Calculated properties

Calculations on K3Tl2NpS6 in C2/m with r2SCAN+rVV10 yield an E_above_hull of 70 meV atom⁻¹, a cohesive energy of the solid of 3.71 eV/atom, a total DOS at the Fermi energy of 0.43 per eV per atom, an unrenormalized Sommerfeld coefficient γ0 of 12.0 mJ/(mol K²), a volumetric mass density of 5.08 g/cc and a formation enthalpy with spin-orbit coupling of -1.122 eV/atom.
With r2SCAN, we obtain for Zr₂Pd₃Au₂ in C2/m, no. 12 an E_above_hull of 18 meV atom⁻¹, a cohesive energy of the solid of 5.12 eV/atom, a total DOS at the Fermi energy of 0.38 per eV per atom, an unrenormalized Sommerfeld coefficient γ0 of 6.23 mJ/(mol K²), a volumetric mass density of 12.39 g/cc and a formation enthalpy with spin-orbit coupling of -0.769 eV/atom.
With r2SCAN, we obtain for Ti₈CoCu₃ in P4/mmm, no. 123 an E_above_hull of 6 meV atom⁻¹, a cohesive energy of the solid of 4.64 eV/atom, a total DOS at the Fermi energy of 0.54 per eV per atom, an unrenormalized Sommerfeld coefficient γ0 of 15.1 mJ/(mol K²) and a volumetric mass density of 5.83 g/cc.
Calculations on AuBi₂Se in R3̄m, no. 166 with r2SCAN+rVV10 yield an E_above_hull of 80 meV atom⁻¹, a cohesive energy of the solid of 3.01 eV/atom, a total DOS at the Fermi energy of 0.46 per eV per atom, an unrenormalized Sommerfeld coefficient γ0 of 4.36 mJ/(mol K²), a volumetric mass density of 11.04 g/cc and a formation enthalpy with spin-orbit coupling of -0.059 eV/atom.
Calculations on Ti₂PdPt in P4/mmm, no. 123 with r2SCAN yield an E_above_hull of 33 meV atom⁻¹, a cohesive energy of the solid of 5.56 eV/atom, a total DOS at the Fermi energy of 0.70 per eV per atom, an unrenormalized Sommerfeld coefficient γ0 of 6.56 mJ/(mol K²), a volumetric mass density of 10.7 g/cc and a formation enthalpy with spin-orbit coupling of -0.765 eV/atom.
Calculations on Sc₈AgGa₂ in C2/m, no. 12 with r2SCAN yield an E_above_hull of 80 meV atom⁻¹, a cohesive energy of the solid of 3.98 eV/atom, a total DOS at the Fermi energy of 0.64 per eV per atom, an unrenormalized Sommerfeld coefficient γ0 of 16.5 mJ/(mol K²) and a volumetric mass density of 4.14 g/cc.
Calculations on CaPd₂ in P6₃/mmc, no. 194 with r2SCAN yield an E_above_hull of 23 meV atom⁻¹, a cohesive energy of the solid of 4.12 eV/atom, a total DOS at the Fermi energy of 0.31 per eV per atom, an unrenormalized Sommerfeld coefficient γ0 of 2.22 mJ/(mol K²) and a volumetric mass density of 7.44 g/cc.
With r2SCAN, we obtain for TlRe2O2F6 in C2/m an E_above_hull of 26 meV atom⁻¹, a cohesive energy of the solid of 4.67 eV/atom, a total DOS at the Fermi energy of 0.22 per eV per atom, an unrenormalized Sommerfeld coefficient γ0 of 5.7 mJ/(mol K²), a volumetric mass density of 7.51 g/cc and a formation enthalpy with spin-orbit coupling of -2.087 eV/atom.
Calculations on AgAuSn₄ in I4̄m2, no. 119 with r2SCAN yield an E_above_hull of 152 meV atom⁻¹, a cohesive energy of the solid of 3.12 eV/atom, a total DOS at the Fermi energy of 0.44 per eV per atom, an unrenormalized Sommerfeld coefficient γ0 of 6.24 mJ/(mol K²), a volumetric mass density of 8.91 g/cc and a formation enthalpy with spin-orbit coupling of 0.106 eV/atom.
Calculations on Pu₃Br₃Cl₄ in I4̄3d, no. 220 with r2SCAN+U yield an E_above_hull of 0.0 meV atom⁻¹, a total DOS at the Fermi energy of 1.21 per eV per atom, an unrenormalized Sommerfeld coefficient γ0 of 28.6 mJ/(mol K²), a volumetric mass density of 6.56 g/cc and a DOS at EF with SOC of 1.28 per eV per atom.
Calculations on Ag₆IrCl₁₂ in R3̄, no. 148 with r2SCAN+rVV10 yield an E_above_hull of 5 meV atom⁻¹, a cohesive energy of the solid of 2.89 eV/atom, a total DOS at the Fermi energy of 0.49 per eV per atom, an unrenormalized Sommerfeld coefficient γ0 of 21.7 mJ/(mol K²), a volumetric mass density of 4.93 g/cc and a formation enthalpy with spin-orbit coupling of -0.670 eV/atom.
Calculations on BaTiSe3 in Cmc21 with r2SCAN+rVV10 yield an E_above_hull of 0.0 meV atom⁻¹, a cohesive energy of the solid of 4.83 eV/atom, a total DOS at the Fermi energy of 0.05 per eV per atom, an unrenormalized Sommerfeld coefficient γ0 of 0.65 mJ/(mol K²) and a volumetric mass density of 5.43 g/cc.
Calculations on NbVCo in Amm2, no. 38 with r2SCAN yield an E_above_hull of 21 meV atom⁻¹, a cohesive energy of the solid of 5.39 eV/atom, a total DOS at the Fermi energy of 0.86 per eV per atom, an unrenormalized Sommerfeld coefficient γ0 of 6.06 mJ/(mol K²) and a volumetric mass density of 8.06 g/cc.
Calculations on Rb₃GaPb₄ in Pmmn, no. 59 with r2SCAN yield an E_above_hull of 55 meV atom⁻¹, a cohesive energy of the solid of 2.30 eV/atom, a total DOS at the Fermi energy of 0.32 per eV per atom, an unrenormalized Sommerfeld coefficient γ0 of 6.00 mJ/(mol K²), a volumetric mass density of 5.85 g/cc and a formation enthalpy with spin-orbit coupling of -0.273 eV/atom.
With r2SCAN+U+rVV10, we obtain for CsCu₂PtCl₈ in R3̄, no. 148 an E_above_hull of 92 meV atom⁻¹, a total DOS at the Fermi energy of 0.49 per eV per atom, an unrenormalized Sommerfeld coefficient γ0 of 13.8 mJ/(mol K²), a volumetric mass density of 4.17 g/cc and a formation enthalpy with spin-orbit coupling of -0.926 eV/atom.
Calculations on BaMg₂ in P6₃/mmc, no. 194 with r2SCAN yield an E_above_hull of 0.0 meV atom⁻¹, a cohesive energy of the solid of 1.92 eV/atom, a total DOS at the Fermi energy of 0.82 per eV per atom, an unrenormalized Sommerfeld coefficient γ0 of 5.82 mJ/(mol K²) and a volumetric mass density of 3.03 g/cc.
Calculations on BaCoIrAs₂ in I4̄m2, no. 119 with r2SCAN yield an E_above_hull of 22 meV atom⁻¹, a cohesive energy of the solid of 4.61 eV/atom, a total DOS at the Fermi energy of 0.54 per eV per atom, an unrenormalized Sommerfeld coefficient γ0 of 6.40 mJ/(mol K²), a volumetric mass density of 8.51 g/cc and a formation enthalpy with spin-orbit coupling of -0.680 eV/atom.
With r2SCAN+rVV10, we obtain for Cu₂Br₃F in C2/m, no. 12 an E_above_hull of 80 meV atom⁻¹, a cohesive energy of the solid of 2.97 eV/atom, a total DOS at the Fermi energy of 0.27 per eV per atom, an unrenormalized Sommerfeld coefficient γ0 of 3.84 mJ/(mol K²) and a volumetric mass density of 4.86 g/cc.
With r2SCAN, we obtain for SrCa₂MgAu₄ in R3̄m, no. 166 an E_above_hull of 69 meV atom⁻¹, a cohesive energy of the solid of 3.39 eV/atom, a total DOS at the Fermi energy of 0.59 per eV per atom, an unrenormalized Sommerfeld coefficient γ0 of 11.20 mJ/(mol K²), a volumetric mass density of 8.62 g/cc and a formation enthalpy with spin-orbit coupling of -0.723 eV/atom.
With r2SCAN, we obtain for CaPd2Ge2 in P4/nmm an E_above_hull of 32 meV atom⁻¹, a cohesive energy of the solid of 4.31 eV/atom, a total DOS at the Fermi energy of 0.45 per eV per atom, an unrenormalized Sommerfeld coefficient γ0 of 5.30 mJ/(mol K²) and a volumetric mass density of 7.04 g/cc. Experimentally, CaPd2Ge2 (I4/mmm) has a Sommerfeld coefficient of 8.8 mJ/(mol K²) (from 0.45 to 4.0 K, from the heat capacity, on a single crystal).
Calculations on EuOsRhSi₂ in I4̄m2, no. 119 with r2SCAN yield an E_above_hull of 0.0 meV atom⁻¹, a cohesive energy of the solid of 5.89 eV/atom, a total DOS at the Fermi energy of 0.62 per eV per atom, an unrenormalized Sommerfeld coefficient γ0 of 7.35 mJ/(mol K²), a volumetric mass density of 9.64 g/cc and a formation enthalpy with spin-orbit coupling of -0.873 eV/atom.
Calculations on Eu₂CuS₃ in Pnma, no. 62 with r2SCAN yield an E_above_hull of 0.0 meV atom⁻¹, a cohesive energy of the solid of 4.68 eV/atom, a total DOS at the Fermi energy of 1.13 per eV per atom, an unrenormalized Sommerfeld coefficient γ0 of 16.02 mJ/(mol K²) and a volumetric mass density of 6.07 g/cc. Experiment gives it a density of 5.85 g/cm³ (orthorhombic, X-ray density).
Calculations on HfCuAu₄ in C2/m, no. 12 with r2SCAN yield an E_above_hull of 63 meV atom⁻¹, a cohesive energy of the solid of 4.29 eV/atom, a total DOS at the Fermi energy of 0.46 per eV per atom, an unrenormalized Sommerfeld coefficient γ0 of 6.54 mJ/(mol K²), a volumetric mass density of 16.62 g/cc and a formation enthalpy with spin-orbit coupling of -0.319 eV/atom.
With r2SCAN, we obtain for SrZnAl₃ in I4̄m2, no. 119 an E_above_hull of 45 meV atom⁻¹, a cohesive energy of the solid of 3.08 eV/atom, a total DOS at the Fermi energy of 0.23 per eV per atom, an unrenormalized Sommerfeld coefficient γ0 of 2.70 mJ/(mol K²) and a volumetric mass density of 3.62 g/cc.
Calculations on Ca2RuRhGe2 in P-4m2 with r2SCAN yield an E_above_hull of 0.0 meV atom⁻¹, a cohesive energy of the solid of 4.67 eV/atom, a total DOS at the Fermi energy of 0.50 per eV per atom, an unrenormalized Sommerfeld coefficient γ0 of 7.02 mJ/(mol K²) and a volumetric mass density of 5.84 g/cc.
Calculations on HfV14W in Cmmm with r2SCAN yield an E_above_hull of 57 meV atom⁻¹, a cohesive energy of the solid of 4.95 eV/atom, a total DOS at the Fermi energy of 1.25 per eV per atom, an unrenormalized Sommerfeld coefficient γ0 of 47.0 mJ/(mol K²), a volumetric mass density of 7.86 g/cc and a formation enthalpy with spin-orbit coupling of 0.037 eV/atom.
With r2SCAN, we obtain for SrMg₂PtGa in I4mm, no. 107 an E_above_hull of 54 meV atom⁻¹, a cohesive energy of the solid of 3.36 eV/atom, a total DOS at the Fermi energy of 0.50 per eV per atom, an unrenormalized Sommerfeld coefficient γ0 of 5.90 mJ/(mol K²), a volumetric mass density of 5.80 g/cc and a formation enthalpy with spin-orbit coupling of -0.598 eV/atom.
Calculations on GdCuAl₂ in Cmmm, no. 65 with r2SCAN yield an E_above_hull of 44 meV atom⁻¹, a cohesive energy of the solid of 4.23 eV/atom, a total DOS at the Fermi energy of 0.44 per eV per atom, an unrenormalized Sommerfeld coefficient γ0 of 4.16 mJ/(mol K²) and a volumetric mass density of 5.94 g/cc.
With r2SCAN, we obtain for MoCr2Ga in Ama2 an E_above_hull of 133 meV atom⁻¹, a cohesive energy of the solid of 3.84 eV/atom, a total DOS at the Fermi energy of 0.47 per eV per atom, an unrenormalized Sommerfeld coefficient γ0 of 4.40 mJ/(mol K²) and a volumetric mass density of 8.15 g/cc.
With r2SCAN, we obtain for Zr₅Au₄In in P4/mmm, no. 123 an E_above_hull of 57 meV atom⁻¹, a cohesive energy of the solid of 4.96 eV/atom, a total DOS at the Fermi energy of 0.87 per eV per atom, an unrenormalized Sommerfeld coefficient γ0 of 20.6 mJ/(mol K²), a volumetric mass density of 11.25 g/cc and a formation enthalpy with spin-orbit coupling of -0.541 eV/atom.
With r2SCAN, we obtain for Ti₁₂ZnGa₃ in P4/mmm, no. 123 an E_above_hull of 10 meV atom⁻¹, a cohesive energy of the solid of 4.42 eV/atom, a total DOS at the Fermi energy of 0.89 per eV per atom, an unrenormalized Sommerfeld coefficient γ0 of 33.8 mJ/(mol K²) and a volumetric mass density of 5.45 g/cc.
Calculations on Sc₆Mo₇ in R3̄m, no. 166 with r2SCAN yield an E_above_hull of 99 meV atom⁻¹, a cohesive energy of the solid of 4.79 eV/atom, a total DOS at the Fermi energy of 1.14 per eV per atom, an unrenormalized Sommerfeld coefficient γ0 of 35.1 mJ/(mol K²) and a volumetric mass density of 6.34 g/cc.